DFT results

InGa₄P₅ (indium gallium phosphide) in R3m; PET-OMat-S (machine-learned potential); volume: 22.0 Å³/atom
Pb₅CdS₅Se in P3m1; DFT-HSE06; volume: 25.9 Å³/atom
YbPd3B2 in P6/mmm; DFT-r2SCAN; volume: 13.6 Å³/atom
MgTlBiCl₆ (magnesium thallium bismuth chloride) in P312, (11-20) in-plane biaxial strain of -2.4%; PET-OMat-S (machine-learned potential); volume: 31.6 Å³/atom
intermetallic Ti₂Nb₃Mo₂ in C2/m; DFT-r2SCAN; volume: 16.9 Å³/atom
Pd7Ag5 in Pmm2; DFT-r2SCAN; volume: 15.8 Å³/atom
Cs2BaSn2Te4 in C2/m; MACE-MPA-0+D3(BJ) (machine-learned potential); volume: 41.1 Å³/atom
willemite-type zinc orthogermanate; optB88-vdW; volume: 13.6 Å³/atom; vs experiment: volume = 13.41 Å³/atom (diffraction)